DFT results

MgCu4Sn (space group F-43m), +1% biaxial strain in the (001) plane / PET-OMAD-S (machine-learned potential) / mean atomic volume 14 Å3/atom
Ba2NpI8 (space group C2/m, #12) / r2SCAN+U / mean atomic volume 52 Å3/atom
Eu3SbO7 (space group Cmcm, #63) / r²SCAN / mean atomic volume 14 Å3/atom
PbSnTeS (space group Pmmm, #47) / MS1 / mean atomic volume 29 Å3/atom
YBa2Ag3O6 (space group P4/mmm, #123), at 12 GPa / r²SCAN / mean atomic volume 15 Å3/atom
La2Pd2In (space group P4/mbm, #127) / r²SCAN / mean atomic volume 25 Å3/atom
MgCrNi6 (space group P4/mmm, #123) / r²SCAN / mean atomic volume 11 Å3/atom
CuMoO4 (copper molybdate) (space group Cmcm, #63) / HSE / mean atomic volume 13 Å3/atom; vs experiment: CuMoO4 (P-1): volume = 12.68 Å³/atom (diffraction)
LaAl2N3 (space group Cmc2_1, #36) / r2SCANh / mean atomic volume 13 Å3/atom
Bi2In3O4F7 (space group P2/c, #13) / r2SCAN+rVV10 / mean atomic volume 13 Å3/atom
MnFe3Sc4O12 (space group P31m, #157) / r2SCAN+U / mean atomic volume 11 Å3/atom
shandite-type Pd3Pb2Se2 / r²SCAN / mean atomic volume 22 Å3/atom